Laboratory data

According to lab measurements, Ag (Fm-3m, 4 atoms per cell, diffraction) has a conventional cell volume of 68 Å³.